First-principles data

Ba2MgB2S6 (C2/m), holes
functional: r2SCAN+SOC
S at carrier concentration 1e+18 cm⁻³ and T = 900 K: 702 μV/K
S at carrier concentration 1e+19 cm⁻³ and T = 900 K: 504 μV/K
S at carrier concentration 1e+20 cm⁻³ and T = 900 K: 307 μV/K
S at carrier concentration 1e+21 cm⁻³ and T = 900 K: 122 μV/K

orthorhombic Sr2CaPt (Cmcm)
functional: r2SCAN+rVV10
E_form: -0.53 eV per atom

ZrNbP (Pnma)
functional: r²SCAN
D(EF): 0.45 per eV per atom

triclinic C26H36Br2N4O6 (P-1)
functional: r2SCAN+rVV10 shifted to the HSE06 gap
refractive index extrapolated to infinite wavelength: 1.71
high-frequency dielectric constant ε∞: 2.94
RI at 589 nm: 1.75
birefringence Δn at long wavelengths: 0.329
Δn(589 nm): 0.377
Abbe coefficient: 26

K2LiTe2 (C2/m)
functional: HSE
computed band-gap energy: 2.01 eV

hexagonal BaRh6Ge3Si (P-6m2)
functional: r²SCAN
interband contribution to ε2 at 0.5 eV: 37
interband contribution to ε2 at 0.75 eV: 47
interband contribution to ε2 at 1 eV: 36
interband contribution to ε2 at 1.25 eV: 27
interband contribution to ε2 at 1.5 eV: 26
interband contribution to ε2 at 2 eV: 24

cuspidine (Ca4Si2O7F2), point defect V_Ca, crystallographic site 4e, x/a = 0.33, y/b = 0.14, z/c = 0.92
functional: r2SCAN with HSE06 band edges
remark: further charges may be stable
emission FWHM at 300 K for electron capture in charge state -1: 0.80 eV

monoclinic Rb2CaThS4 (P2/m)
functional: HSE
computed Eg^dir: 3.27 eV
computed band gap in the presence of spin-orbit coupling: 3.18 eV
computed spin-orbit-corrected direct band-gap energy: 3.25 eV

orthorhombic CdNiF4 (Cmmm)
functional: r2SCAN+U
Vzz at the Cd nucleus: 0.093 ×10²¹ V/m²
EFG asymmetry (Cd): 0.20
Vzz at the Ni nucleus: -3.17 ×10²¹ V/m²
EFG asymmetry (Ni): 0.12
unsigned quadrupole coupling constant (QCC) of Ni: 12.4 MHz
highest Ni NQR frequency: 6.22 MHz

tetragonal Ca2Pd3CuSi4 (P-4m2)
functional: r²SCAN
average net Bader charge per Ca atom: 1.41 e
average net Bader charge per Pd atom: -1.17 e
average net Bader charge per Cu atom: -0.23 e
average net Bader charge per Si atom: 0.23 e

RbCd4As3 (R-3m)
functional: r2SCAN+rVV10
shear modulus: 21.8 GPa
E: 55.6 GPa
transverse contraction ratio: 0.28
ρ: 5.91 g/cm^3
bulk modulus under hydrostatic loading: 40.4 GPa
universal anisotropy: 0.38

Pr(NO3)3·6H2O (P-1)
functional: r2SCAN+rVV10
electron effective mass at 9° from the a axis: 14 m₀
electron effective mass at 20° from the normal to the ac plane: 32 m₀
effective mass mn* for electrons 18° away from the c axis: 40 m₀

wurtzite aluminum nitride, palladium interstitial migration, net charge 0
functional: HSE
remark: this method missed its lab check
diffusion barrier in the (0 0 1) plane: 1.09 eV

monoclinic Sr3La(CN2)2F5 (Cm)
functional: r²SCAN
elastic constant C46: 0.6 GPa

monoclinic SrCa5Se6 (C2/m), p-type conduction
functional: r2SCAN+SOC
S at carrier concentration 1e+18 cm⁻³ and T = 300 K: 489 μV/K
S at carrier concentration 1e+19 cm⁻³ and T = 300 K: 293 μV/K
S at carrier concentration 1e+20 cm⁻³ and T = 300 K: 122 μV/K
S at carrier concentration 1e+21 cm⁻³ and T = 300 K: 34 μV/K

hexagonal RuAl3 (P63/mmc)
functional: MACE-MPA-0 (machine-learned potential)
volume per atom: 15.3 Å³ per atom

hexagonal barium iron niobate (P63/mmc)
functional: r2SCAN+U
total magnetic moment per atom: 0.00 μB/atom

half-Heusler titanium cobalt antimonide
functional: r²SCAN
electron effective mass mn* (density of states): 4.3 m₀
conduction band effective density of states Nc at 300 K: 2.3e+20 cm^-3
energy distance from the lowest conduction band to the next: 0.25 eV
hole effective mass mp*: 1.2 m₀
valence band DOS mass: 4.4 m₀
NV (300 K): 2.3e+20 cm^-3
measured: hole mass = 0.59 m_e (half-Heusler C1b, single crystal, light holes, ARPES)

triclinic C18H12CuKN2O2 (P-1)
functional: r2SCAN+rVV10
Vzz at the K nucleus: 2.43 ×10²¹ V/m²
EFG asymmetry (K): 0.85
unsigned quadrupole coupling constant (QCC) of K: 3.54 MHz
highest K NQR frequency: 1.97 MHz
Vzz at the Cu nucleus: -6.29 ×10²¹ V/m²
EFG asymmetry (Cu): 0.64

monoclinic RbKPdBr3Cl (Pm)
functional: GGA-PBEsol
remark: doubtful
hole effective mass mh* harmonically averaged over directions: 3.151 m₀

SrCoO3 (C2/c)
functional: r2SCAN+U
electron effective mass mn* (density of states): 18 m₀
conduction band effective density of states Nc at 300 K: 1.9e+21 cm^-3
separation between the lowest conduction band and the next one of the same spin: 0.00 eV
hole effective mass mp*: 4.8 m₀
valence band DOS mass: 5.5 m₀
NV (300 K): 3.2e+20 cm^-3

cubic Fe15Si (Pm-3m)
functional: r²SCAN
wavelength of the dip in reflectivity: 410 nm
R at the reflectance dip: 48 %

cubic Co3MnSe4 (P-43m)
functional: r2SCAN+U and PBEsol+U
static dielectric constant ε0: 10.6

triclinic LiFe2I2Br6 (P-1)
functional: HSE
magnitude of the largest Fe magnetic moment within atomic spheres: 3.88 Bohr magnetons
magnitude of the largest I magnetic moment within atomic spheres: 0.16 Bohr magnetons
magnitude of the largest Br magnetic moment within atomic spheres: 0.14 Bohr magnetons